1. InPd (P-6m2), on the lattice of LiPd: r²SCAN (remark: without LO-TO splitting) highest phonon wavenumber at q = 0 (without LO–TO splitting) 318 cm-1
2. WP (I41md): BLYP minimum optical phonon frequency ω_min at the Γ point (imaginary modes negative) 96.78 cm-1
3. BaMgGe (#129), (001) slab: r²SCAN γ_surf 0.29 J/m²
4. MnFe3SbAs (#99): r²SCAN maximum magnetic moment on an individual atom 3.81 μ_B, net magnetization 0.00 T, magnitude of the spin polarization at the Fermi level 0.0 %, energy of the lowest non-ferromagnetic order relative to the ferromagnetic state -4.8 meV per magnetic atom
5. ThVN3 (Ima2): r²SCAN D_calc 9.11 g/cm³, E_coh 6.48 eV atom⁻¹
6. 4H-CdI2 (P63mc): HSE06+D3 theoretical bandgap energy 3.11 eV [measured: band gap = 3.47 eV (an indirect gap, at an unstated temperature, from the absorption edge)]
7. hexagonal La2O3: r²SCAN net magnetization 0.00 μ_B/atom
8. Li6Ca2MgO6 (R-3): r²SCAN net magnetization 0.00 μ_B/atom